With a fit to the RPA's screening (on r2SCAN's bands), we obtain for chalcopyrite BeSiAs<sub>2</sub> (I-42d, tetragonal) an inverse range of the screening of 1.24 Å⁻¹. With r2SCAN meta-GGA, we obtain for the Y-Rh-In compound YRh<sub>2</sub>In (Fm-3m, cubic) a formation energy of -0.81 eV per atom. With GGA-PBE, we obtain for CaPt(CN)2 (Cmcm) a magnetic moment of 0.00 μB per atom. Calculations on D022 TiAl3 (I4/mmm) with rev-vdW-DF2 yield a density of states within about 0.2 eV of the Fermi level of 0.446 states/eV per atom and a mean Fermi velocity of 4.546 10⁵ m/s. With an optimally tuned hybrid (PBE-based), we obtain for ordered Cs<sub>0.5</sub>Li<sub>0.5</sub>NH<sub>2</sub> (P6<sub>2</sub>22, hexagonal) a tuned share of exact exchange at short range of 35.0 % and a spread of the Wannier function that it's tuned on of 1.85 Å². With r2SCAN meta-GGA, we obtain for SrMnIrO<sub>6</sub> (strontium manganese iridium oxide) (P312, trigonal) a calculated least direct gap of 0.81 eV. Calculations on ErInPd$_{2}$ (Fm$\bar{3}$m, cubic) with r2SCAN meta-GGA yield a density of 10.92 g/cm³, an energy above competing phases of -30 meV/atom and a states at Fermi level of 0.45 per eV per atom. With r2SCAN meta-GGA, we obtain for YHfO<sub>2</sub>N (Cm, monoclinic) a calculated band gap of 2.91 eV. Calculations on WC-type niobium mononitride (uniaxial ε_[11-20] = +2%, ε<sub>⊥</sub> = 0) with CHGNet 0.3.0 (machine-learned potential) yield an energy relative to the unstrained cell of 6.901 meV/atom and a uniaxial stress, positive in tension of 8.518 GPa. Calculations on Cs<sub>3</sub>Mo<sub>2</sub>Cl<sub>9</sub> (cesium molybdenum chloride) (R3m, rhombohedral) with r2SCAN+U+rVV10 yield a density of 3.71 g/cm³ and an energy above competing phases of -83 meV/atom. With GGA-PBEsol, we obtain for the Ca-Mg-Ag compound CaMgAg<sub>5</sub> (I-4m2, tetragonal) a ratio of the highest to the lowest resistivity by direction of 1.01, a phonon-limited resistivity at 300 K along the best direction of 6.91 μΩ cm and a resistivity at 300 K of a square wire 8 nm wide of 23.1 μΩ cm. With PET-OMAD-S (machine-learned potential), we obtain for chalcopyrite-type ZGP a volume of 19.7 Å³ per atom. Experimentally, it has a volume of 20.05 Å³/atom (diffraction).